Task: estimate the HISS result for CaTe (space group P63/mmc) (at 1.5 GPa, started as NiAs type).
Answer: theoretical band gap 2.73 eV
Experiment gives CaTe (Fm-3m) at ambient pressure an optical gap of 4.1 eV.

Q: What does r²SCAN give for a film of crystalline Nb3Os on amorphous ZrO2 (remark: a learned potential made the glass)?
A: The work function of the parted electrode is 4.403 eV and the unrelaxed work of separation is 3.546 J/m².

Task: estimate the HSE result for Sc2O3 (space group R-3c) (temperature: 300).
Answer: lattice thermal conductivity along c at 300 K by the Boltzmann equation in HSE06 15.85 W/(m K)
In the lab, Sc2O3 (bixbyite, Ia-3) shows a thermal conductivity of 17 W/(m K) (298 K).

Q: What does HSE give for the H_i^0 defect in Ti3TaC2N2 (space group R-3m) (supercell of 32 atoms)?
A: The density of states within about 0.4 eV of the Fermi level is 0.282 states/eV per atom.

Q: What does r²SCAN give for NaCaGeO3(OH) (space group P21)?
A: The nearest neighbours (O–H) is 1.03 Å, the nearest neighbours (Ge–O) is 1.74 Å, the nearest neighbours (Na–O) is 2.27 Å and the nearest neighbours (Ca–O) is 2.31 Å.

Task: estimate the r2SCAN + SOC result for holes in In2ThBr6 (space group C2/c).
Answer: Seebeck coefficient at 900 K (doping 1e+18 per cm³) 770 μV/K, Seebeck coefficient at 900 K (doping 1e+19 per cm³) 571 μV/K, Seebeck coefficient at 900 K (doping 1e+20 per cm³) 373 μV/K and Seebeck coefficient at 900 K (doping 1e+21 per cm³) 175 μV/K

Q: What does r2SCAN+rVV10 give for Cs4CaSn3Se9 (space group R3)?
A: The band centre from the valence band top (filled shells, Se 4p) is -1.41 eV.

Task: estimate the r²SCAN result for the V_Ca^0 defect in CaNb4O11 (space group P6322) (Ca-rich chemical potentials).
Answer: change of net moment 0.0 μB

Q: What does r²SCAN give for RuAsTe (space group P21/c)?
A: The mean on site force constant (Ru) is 283 N/m, the mean on site force constant (As) is 206 N/m and the mean on site force constant (Te) is 187 N/m.

Q: What does r²SCAN give for PrZr2F11 (space group Ibam)?
A: The strongest infrared line is 473 cm-1, the strongest infrared line's intensity is 1410 km/mol, the total infrared intensity is 6169 km/mol and the highest polar longitudinal frequency is 648 cm-1.

Task: estimate the r²SCAN result for LaAuCd (space group P-62m).
Answer: field gradient Vzz (La) 0.37 ×10²¹ V/m², quadrupole coupling size (La) 1.83 MHz, highest NQR line (La) 0.369 MHz, field gradient Vzz (Cd) -0.55 ×10²¹ V/m² and field gradient's asymmetry (Cd) 0.46

Q: What does r2SCAN+rVV10 give for Sr2Rh3AgBi4 (space group P-4m2)?
A: The permittivity at 633 nm (ε1) is -3.5 and the permittivity at 633 nm (ε2) is 9.6.

Q: What does r²SCAN give for BaAu3Zn2 (space group Cmcm)?
A: The formation energy is -0.58 eV/atom.

Task: estimate the r2SCAN+rVV10 result for C10H22O2 (space group P21/c).
Answer: nearest neighbours (H–O) 0.98 Å and nearest neighbours (C–H) 1.09 Å

Task: estimate the SevenNet-l3i5 (machine-learned potential) result for LaFeSi2 (space group Cmcm).
Answer: volume 18.1 Å³/atom

Q: What does r²SCAN give for Mg2SiO4 (space group P-3m1)?
A: The magnetic moment is 0.00 μB/atom.

Q: What does GGA-PBEsol give for HfCo2Sn (space group P42/mmc) (spins alternating (110) planes)?
A: The volume is 14.7 Å³/atom.
In the lab, HfCo2Sn (Fm-3m) shows a volume of 15.03 Å³/atom (diffraction).

Q: What does r²SCAN give for NiRhO2 (space group R-3m)?
A: The Curie temperature is 626 K, the mean field temperature is 827 K and the magnon bandwidth is 621 meV.

Task: estimate the GGA-PBEsol result for the (100) surface plane of CsRbBr2F2 (space group I4mm) (6.2 Å thick layer).
Answer: theoretical band gap 0.84 eV

Task: estimate the r²SCAN result for Sr3Cu2Si2 (space group C2/m).
Answer: states at the Fermi level per eV per atom of its element (Sr 4d) 0.49, states at the Fermi level per eV per atom of its element (Cu 3d) 0.082 and states at the Fermi level per eV per atom of its element (Si 3p) 0.68

Q: What does r²SCAN give for Y6SnS4 (space group Cmcm)?
A: The colour CIELAB (L*) is 71, the colour CIELAB (a*) is 5, the colour CIELAB (b*) is 4 and the colour CIELAB (C*) is 6.

Task: estimate the HSE result for Y2VO5 (space group C2/c).
Answer: volume 14.1 Å³/atom

Q: What does r²SCAN give for Sr3Pd2Au9 (space group Immm)?
A: The states at the Fermi level is 0.32 per eV per atom.

Q: What does r2SCAN+U give for Mg2TaWO6 (space group R3)?
A: The mean spins with what they induce (W) is 3 μB.